MoNi9Ga2 (P4/mmm)
functional: DFT-r2SCAN
density of states within about 0.4 eV of the Fermi level: 0.685 states/eV per atom

Y3Zn2Al7 (R-3m), neutral Al-on-Zn antisite defect, supercell size: 48 atoms
functional: r2SCAN+SOC
remark: doubtful
density of states within about 0.4 eV of the Fermi level: 0.328 states/eV per atom

NbWMn2 (Fm-3m)
functional: DFT-PBEsol
density of states within about 0.4 eV of the Fermi level: 1.269 states/eV per atom

EuHg (Pm-3m), neutral Eu-site vacancy, supercell size: 32 atoms
functional: DFT-r2SCAN
remark: doubtful
density of states within about 0.4 eV of the Fermi level: 2.217 states/eV per atom

Ru4Ag2CuNi5 (Cm), 22% unlike-species pairs, Cm ordering
functional: DFT-PBEsol
density of states within about 0.4 eV of the Fermi level: 1.517 states/eV per atom
spin polarisation near the Fermi level: -2.44 %
largest spin moment on one atom: 0.356 μB
energy relative to the Cm order with 44% unlike pairs: -6.759 meV/atom

L10 CoPt (P4/mmm), spins 120° spiral
functional: DFT-PBEsol
density of states within about 0.4 eV of the Fermi level: 1.826 states/eV per atom
largest spin moment on one atom: 1.475 μB
lab value: CoPt (P4/mmm): ordered moment 1.7 μB (for Co, on a powder)

MgTiZn6 (P4/mmm), substitutional Ca on the Mg site, 1 of 4 replaced
functional: DFT-r2SCAN
density of states within about 0.4 eV of the Fermi level: 0.560 states/eV per atom

Fe2Pd5 (C2/c)
functional: DFT-r2SCAN
density of states within about 0.4 eV of the Fermi level: 0.680 states/eV per atom
spin polarisation near the Fermi level: -62.45 %
largest spin moment on one atom: 3.399 μB

Ruddlesden–Popper Sr3Ru2O7 (I4/mmm), +1.8% [110]/[001] shear strain
functional: DFT-HSE06
density of states within about 0.4 eV of the Fermi level: 0.170 states/eV per atom
spin polarisation near the Fermi level: -96.72 %
largest spin moment on one atom: 1.254 μB
energy relative to the unstrained cell: 0.924 meV/atom
shear stress: 1.258 GPa

MnCo2Pt9 (P4/mmm)
functional: HSE03
density of states within about 0.4 eV of the Fermi level: 0.597 states/eV per atom
spin polarisation near the Fermi level: -3.92 %
largest spin moment on one atom: 4.337 μB

MnCuGa (P63/mmc)
functional: DFT-PBEsol
density of states within about 0.4 eV of the Fermi level: 0.579 states/eV per atom
spin polarisation near the Fermi level: -31.36 %
largest spin moment on one atom: 2.925 μB

FeMn2Pt2Ni4 (Immm)
functional: DFT-r2SCAN
remark: not the ground state
density of states within about 0.4 eV of the Fermi level: 0.766 states/eV per atom
spin polarisation near the Fermi level: -41.06 %
largest spin moment on one atom: 3.796 μB

Sb3AsTe3 (C2/m), neutral Sb-on-As antisite defect, supercell size: 42 atoms
functional: rVV10
density of states within about 0.4 eV of the Fermi level: 0.184 states/eV per atom

Pt6Zn8Al (R-3)
functional: DFT-HSE06
density of states within about 0.4 eV of the Fermi level: 0.316 states/eV per atom

In5N3P2 (R3m), neutral P vacancy (site 1 of 2), 30-atom cell
functional: DFT-HSE06
density of states within about 0.4 eV of the Fermi level: 0.093 states/eV per atom

Ti2NbTa2C5 (R-3m), neutral Ta-site vacancy, supercell size: 40 atoms
functional: DFT-PBEsol
density of states within about 0.4 eV of the Fermi level: 0.280 states/eV per atom

TaW2 (P63/mmc)
functional: vdW-DF3-opt1
density of states within about 0.4 eV of the Fermi level: 0.862 states/eV per atom

ordered Sn0.125Ge0.875 (C2/m), neutral Ge-site vacancy (site 1 of 5), supercell size: 32 atoms
functional: DFT-PBEsol
density of states within about 0.4 eV of the Fermi level: 0.207 states/eV per atom

Pd2Ge (P31m), Sb substituting for Pd (11-fold site), 1 in 18
functional: DFT-HSE06
density of states within about 0.4 eV of the Fermi level: 0.201 states/eV per atom

Y4Ir2AgAuC2 (I4/mmm)
functional: DFT-HSE06
density of states within about 0.4 eV of the Fermi level: 0.260 states/eV per atom
shear modulus (Hill average): 66.51 GPa
Young's modulus (Hill average): 169.7 GPa
highest zone-centre vibration of the computed cell: 986.1 cm⁻¹
Poisson's ratio (Hill average): 0.276
longitudinal speed of sound in a polycrystal: 4.826 km/s

HfZr4Au (P4/mmm)
functional: DFT-PBEsol
density of states within about 0.4 eV of the Fermi level: 1.075 states/eV per atom
highest zone-centre vibration of the computed cell: 209.1 cm⁻¹

MoWIrCu (F222)
functional: r2SCAN+SOC
density of states within about 0.4 eV of the Fermi level: 0.858 states/eV per atom
energy of mixing from W2IrCu and Mo2IrCu in the I4/mmm structure: -3.546 meV/atom

WMo4Si3 (I4/mcm)
functional: DFT-r2SCAN
density of states within about 0.4 eV of the Fermi level: 0.617 states/eV per atom

SnNb2MoS8 (P3m1), substitutional Bi on the Nb site (site 2 of 2), 1 of 6 replaced
functional: DFT-PBEsol
remark: doubtful: a missing or small moment may come from starting with too little spin, or none
density of states within about 0.4 eV of the Fermi level: 0.362 states/eV per atom
net spin moment of the cell: 0.000 μB
largest spin moment on one atom: 0.000 μB